1. Ba₂MgSeO₆ (Fm3̄m): DFT (PBEsol) (remark: without LO-TO splitting) top optical phonon 668 cm-1
2. TlLa₂NpO₈ (P2/m): r2SCAN meta-GGA energy above hull 61 meV/atom, cohesive energy 5.84 eV/atom, density 7.93 g/cm³, formation energy with spin-orbit coupling -2.777 eV/atom
3. KNaZnO₂ (C2/c): r2SCAN meta-GGA quadrupole coupling size (Na) 4.29 MHz, highest NQR line (Na) 2.23 MHz, field gradient Vzz (Zn) -5.75 ×10²¹ V/m², field gradient's asymmetry (Zn) 0.21, quadrupole coupling size (Zn) 17.0 MHz, highest NQR line (Zn) 5.05 MHz
4. Y₂CoRuSi₂ (P4̄m2): r2SCAN meta-GGA colour CIELAB (L*) 73, colour CIELAB (a*) -2, colour CIELAB (b*) 0.00, colour CIELAB (C*) 2
5. V₃As₂O₉ (P4bm): a test of r2SCAN+U's magnetic order (no splitting calculated) mean altermagnetic splitting in HSE06 0.000 eV
6. Cs₂UCl₆ (P3̄m1): HSE06 hybrid DFT calculated band gap 3.19 eV; vs experimental value: optical gap = 3.17 eV (single crystal, UV absorption at 200-400 nm)
7. Sc3RhSi3 (Pnma): r2SCAN meta-GGA elastic constant (C11) 234 GPa, elastic constant (C12) 72.7 GPa, elastic constant (C13) 69.3 GPa, elastic constant (C22) 210 GPa, elastic constant (C23) 93.2 GPa, elastic constant (C33) 226 GPa
8. La₄MnOSe₆ (P6₃mc), Sb substituting for Se (SbSe) (5-fold site), 1/12 substitution: MS-PBEl net spin moment of the cell 9 μB, largest spin moment on one atom 4.276 μB
9. CaPdSn3 (I4mm): r2SCAN meta-GGA shear modulus 12.9 GPa, Young's modulus 36.3 GPa, Poisson ratio 0.41, density 6.54 g/cm³, hydrostatic bulk modulus 64.8 GPa, universal anisotropy index 0.71
10. Cu₂InGe (P2₁/m): r2SCAN meta-GGA absorption of a small sphere in water (400 to 700 nm) 11 μm²/μm³, absorption of a small sphere in water (700 to 1350 nm) 3.0 μm²/μm³
11. Y₄CuAg₃ (P4/mmm): r2SCAN meta-GGA bulk modulus 73 GPa
12. Y₃WB₇ (Cmcm), p-type transport: r2SCAN with spin–orbit coupling (remark: The undoped crystal's own electrons and holes change the coefficient by 10 μV/K or more up to 10²¹ per cm³ at 300 K, up to 10²¹ at 600 K and up to 10²¹ at 900 K, and the second set's often at heavier doping and lower temperature too. Those values, of which some even have their sign reversed, hang on the overlap, and on giving electrons and holes the same relaxation time. r2SCAN can close a real gap. HSE06 gives these bands no gap) Seebeck coefficient at 300 K (doping 1e+18 per cm³) -19 μV/K, Seebeck coefficient at 300 K (doping 1e+19 per cm³) -18 μV/K, Seebeck coefficient at 300 K (doping 1e+20 per cm³) -11 μV/K, Seebeck coefficient at 300 K (doping 1e+21 per cm³) 45 μV/K
13. Sr₃In₂Ga₄ (C2/m): r2SCAN meta-GGA interband ε2 (0.5 eV) 23, interband ε2 (0.75 eV) 21, interband ε2 (1 eV) 15, interband ε2 (1.25 eV) 9.6, interband ε2 (1.5 eV) 17, interband ε2 (2 eV) 15
14. Ba₂CaPd₃O₆ (Fmmm), F substituting for O (FO), 32p position with fractional coordinates 0.19, 0.12, 0.4: HSE06 hybrid DFT (remark: further charges may be stable) transition level above valence band (+1/0) 1.34 eV, transition level below conduction band (+1/0) 1.72 eV, transition level above valence band (0/-1) 1.94 eV, transition level below conduction band (0/-1) 1.12 eV
15. HgZn₂Sn₂Te₅ (Imm2): HSE06 hybrid DFT (remark: doubtful) density of states within about 0.2 eV of the Fermi level 0.220 states/eV per atom
16. rock-salt LaTe: r2SCAN+rVV10 states at the Fermi level per eV per atom of its element (La 5d) 0.97, states at the Fermi level per eV per atom of its element (La 4f) 0.25, states at the Fermi level per eV per atom of its element (Te 5s) 0.005, states at the Fermi level per eV per atom of its element (Te 5p) 0.074
17. TlAgZrSe₃ (P2₁/m): r2SCAN+rVV10 mean Bader charge (Tl) 0.61 e, mean Bader charge (Ag) 0.18 e, mean Bader charge (Zr) 2.02 e, mean Bader charge (Se) -0.93 e
18. RuIrCo (Pmm2): TPSS (remark: doubtful) volume 12.9 Å³/atom
19. ZrVAg (P4/nmm): r2SCAN meta-GGA electrons per atom (filled shells, Zr 4d) 3.2, band centre from the Fermi level (filled shells, Zr 4d) -1.58 eV, electrons per atom (filled shells, V 3d) 3.9, band centre from the Fermi level (filled shells, V 3d) -1.54 eV, electrons per atom (filled shells, Ag 4d) 9.8, band centre from the Fermi level (filled shells, Ag 4d) -4.99 eV
20. 1L-PtSe₂/1L-PtTe₂: r2SCAN+rVV10 binding energy 15.4 meV/Å², spacing 3.52 Å, interface dipole 0.187 eV
21. orthorhombic BaMgF₄(010)/cubic Cu₂O(110) interface, lattice match 2: r2SCAN+rVV10 work of separation 0.690 J/m², shortest distance across 1.94 Å, interface dipole -0.454 eV
22. CsRbCuAs (Ama2): r2SCAN+rVV10 distance to the next valence band 0.45 eV
23. ordered Zr₀.₅Ti₀.₅ (Pmma): r2SCAN meta-GGA unscreened plasma energy of free electrons 3.81 eV, least unscreened plasma energy over polarisations 3.75 eV, lowest plasmon 9.47 eV, plasmonic quality −ε1/ε2 at 633 nm 0.00, sunlight absorbed by an opaque piece 38 %, daylight through a 10 nm film 15 %
24. WCo (P6₃/mmc): r2SCAN meta-GGA permittivity at 633 nm (ε1) 3.2, permittivity at 633 nm (ε2) 30